Formula, Space group, System, measured, Functional, Theoretical minimum direct band gap [eV]
chalcopyrite AgAlS2, I-42d, under +3% shear between [110] and [001], "unstrained AgAlS2 (I-42d): band gap 3.13 eV (single crystal, room-temperature gap)", vdW-DF2, 1.720
Pb3STe2, Immm, -, -, HSE06 hybrid DFT, 0.939
Pb4Hg3S6Se, R3m, on the lattice of Cd4Hg3S6Se, -, HSE06 hybrid DFT, 1.020
K2NiF4-type Ca2SiO4, -, +2.4% [110] uniaxial strain, -, B3PW91, 7.210
ordered In1.5Al0.5S3, Cm, pressure: 2 GPa, -, rVV10, 0.885
Hf2Pt2Se7Te, P3m1, -, -, HSE06 hybrid DFT, 1.250
orthorhombic CsPbBr3, Pnma, -, -, PBE0-1/3, 5.109
ordered Ge0.5625Si0.4375, P3m1, -, -, HSE12s, 1.078
AuAsO2, P21/m, -0.8% biaxial strain in the (001) plane, -, mTASK, 2.402
C6H9N3S2, P21, pressure: 0.5 GPa, -, GW (G0W0@r2SCAN), 3.754
ordered Ge0.5Si0.5C, P-6m2, pressure: 1.5 GPa, -, HSE06+D3(BJ), 2.355
BaYAgSe3, Cmcm, "(110) surface, 12.1 Å film", -, HSE12s, 2.539